First-principles data

1. ordered ScSe$_{0.25}$S$_{0.75}$ (Pm$\bar{3}$m): r2SCAN meta-GGA shortest Sc–S bond length 2.64 angstrom, shortest Sc–Se bond length 2.64 angstrom
2. Sc2SbN (P4/nmm): r2SCAN meta-GGA EFG tensor eigenvalue V$_{zz}$ for Sb 1.90 ×10²¹ V/m², EFG asymmetry parameter η at the Sb site 0.00, magnitude of C$_Q$(Sb) 24.9 MHz, highest nuclear quadrupole resonance frequency of antimony 7.47 MHz, EFG tensor eigenvalue V$_{zz}$ for N -1.00 ×10²¹ V/m², EFG asymmetry parameter η at the N site 0.00
3. CaMnF$_5$ (P2$_1$/c): r2SCAN+U magnetization M 0.00 μB/atom
4. Zn$_2$SiSe$_4$ (I$\bar{4}$2m), neutral Zn-site vacancy, at the Zn-rich extreme: r2SCAN+rVV10 E$_{form}$ 3.53 eV
5. V$_{0.1}$Ti$_{0.9}$O$_2$ (Pnma), random-alloy phase: r2SCAN+U avg. NN spacing (V–O) 1.95 angstrom, avg. NN spacing (Ti–O) 1.97 angstrom
6. 1T-HfSe$_2$: HSE06 hybrid DFT calculated band-gap energy 1.04 eV [experiment: band gap = 1.1 eV]
7. Sc$_3$BO$_6$ (Pnma), (021) surface plane: r2SCAN meta-GGA surface energy γ 1.37 J m-2
8. ordered Mg$_{0.5}$Zn$_{2.5}$Ga$_4$ (I$\bar{4}$): r2SCAN meta-GGA formation enthalpy 0.03 eV atom⁻¹
9. WAs$_2$ (C2/m): r2SCAN+rVV10 shear modulus μ 98 GPa, tensile modulus 246 GPa
10. CO2 (Pa-3), at 1.5 GPa: rev-vdW-DF2 (remark: doubtful) hole effective mass (harmonic mean over directions) 3.847 mₑ
11. IrCu2Ga8 (C2/m): r2SCAN meta-GGA Ir 5d partial density of states at the Fermi level per eV per Ir atom 0.28, Cu 3d partial density of states at the Fermi level per eV per Cu atom 0.12, Ga 4s partial density of states at the Fermi level per eV per Ga atom 0.066, Ga 4p partial density of states at the Fermi level per eV per Ga atom 0.23
12. Ca4In3Ge (Pmm2): r2SCAN meta-GGA In 5s PDOS per atom integrated over occupied states 1.4, normalized first moment of the occupied In 5s projected density of states about E$_F$ -5.27 eV, In 5p PDOS per atom integrated over occupied states 2.8, normalized first moment of the occupied In 5p projected density of states about E$_F$ -1.58 eV, Ge 4s PDOS per atom integrated over occupied states 1.6, normalized first moment of the occupied Ge 4s projected density of states about E$_F$ -7.95 eV
13. Cs$_2$Gd$_6$N$_2$Te$_7$ (C2/m): r2SCAN+rVV10 elastic stiffness C11 46.5 GPa, elastic stiffness C12 17.8 GPa, elastic stiffness C13 30.4 GPa, elastic stiffness C22 75.6 GPa, elastic stiffness C23 24.6 GPa, elastic stiffness C33 57.1 GPa
14. CuNiSbS$_3$ (P2$_1$2$_1$2$_1$), Cu-on-Ni antisite defect: r2SCAN with HSE06 band edges (remark: further charges may be stable) no. of unpaired electrons for defect charge 0 1, no. of unpaired electrons for defect charge -1 0.00
15. SnSi2 (Pmna), +3% uniaxial strain along [010]: r2SCAN meta-GGA distance from tin to the furthest atom in its first coordination sphere 2.847 angstrom, mean strain normal to the load axis -0.910 %
16. U3NpOs2 (Cm): r2SCAN meta-GGA shortest U–Np bond length 2.56 angstrom, NN U–U separation 2.58 angstrom, shortest U–Os bond length 2.79 angstrom
17. MnNiPtCu (F$\bar{4}$3m): r2SCAN with spin–orbit coupling spin magnetization 1.05 T
18. Na$_3$GeSe$_3$ (P2$_1$/c): r2SCAN+rVV10 cell volume per atom 25.1 A^3/atom
19. La$_2$Ni$_3$P$_4$ (P$\bar{4}$m2), neutral Ni-site vacancy (site 2 of 3), 36-atom supercell: DFT-LDA density of electronic states g(E) within roughly 0.4 eV on either side of the Fermi level 0.411 states/eV per atom
20. C12H10Cl2HgN2O4 (P-1): r2SCAN+D3(BJ) electron effective mass m* 5.36 mₑ
21. CdHgZn6Se8 (P3m1): DFT (PBEsol) Hill-averaged shear modulus G$_H$ 23.14 GPa, modulus of elasticity (Hill average) 61.53 GPa, elastic tensor component C$_{11}$ 91.01 GPa, elastic tensor component C$_{12}$ 45.45 GPa, elastic tensor component C$_{13}$ 38.85 GPa
22. A15 V3Sb (Pm-3n), Bi substituting for Sb, 1 in 8: r2SCAN meta-GGA substitution energy E$_{sub}$ 1.52 eV
23. PuH$_2$Cl (R$\bar{3}$m): r2SCAN+rVV10 Pu spin moment magnitude (with SOC) 4.03 μB
24. Sr$_2$CaCu$_2$O$_4$Cl$_2$ (I4/mmm): r2SCAN meta-GGA electron effective mass for density of states calculations 3.0 mₑ, 300 K effective density of conduction-band states N$_C$ 1.3e+20 cm⁻³, E(next same-spin CB) − E(lowest CB) 0.00 eV, hole effective mass 0.52 mₑ, valence-band density-of-states effective mass 3.0 mₑ, effective density of states in the valence band at 300 K 1.3e+20 cm⁻³
25. TiSn$_2$NbSe$_8$ (P3m1): PBEsol+DMFT calculated band-gap energy 0.00 eV
26. FeNi$_3$Pt$_2$ (Fmmm): r2SCAN meta-GGA Fe spin moment magnitude (with SOC) 3.23 μB, Ni spin moment magnitude (with SOC) 0.84 μB, Pt spin moment magnitude (with SOC) 0.34 μB, net spin moment μ$_S$ from a spin-orbit calculation 6.13 μB per formula unit
27. BaAgZn$_2$ (R3m): r2SCAN meta-GGA cell volume per atom 25.6 A^3/atom
28. Sr$_4$Ca$_4$Co$_5$Fe$_3$O$_{24}$ (P1): r2SCAN+U magnetization 0.71 T, DOS spin polarization at E$_F$ 100 %
29. HfNiSi$_3$ (Cmmm): r2SCAN meta-GGA R at λ = 450 nm 52 %, R at λ = 550 nm 53 %, R at λ = 633 nm 53 %, R at λ = 650 nm 54 %
30. Be2GeSiAs4 (I-4), Se on As's site: a hydrogen-like model (on r2SCAN's band mass) (remark: a hydrogen-like estimate) E$_C$ − E$_D$ 0.03 eV, depth ΔE of the deepest defect level from the closer of E$_c$ and E$_v$ 0.03 eV
31. CaCrZr2N4 (Cmcm): r2SCAN with spin–orbit coupling m$_{orb}$(Cr) for M ∥ b -0.023 μB, Cr orbital moment for magnetization along the a axis -0.017 μB
32. Sc$_7$Ru$_2$Te$_2$ (Imm2): r2SCAN meta-GGA attenuation length at a wavelength of 30.4 nm from time-dependent DFT 8.9 nm, attenuation length at a wavelength of 58.4 nm from time-dependent DFT 32.6 nm, TDDFT reflectance at 30.4 nm 2.38 %, TDDFT reflectance at 58.4 nm 1.89 %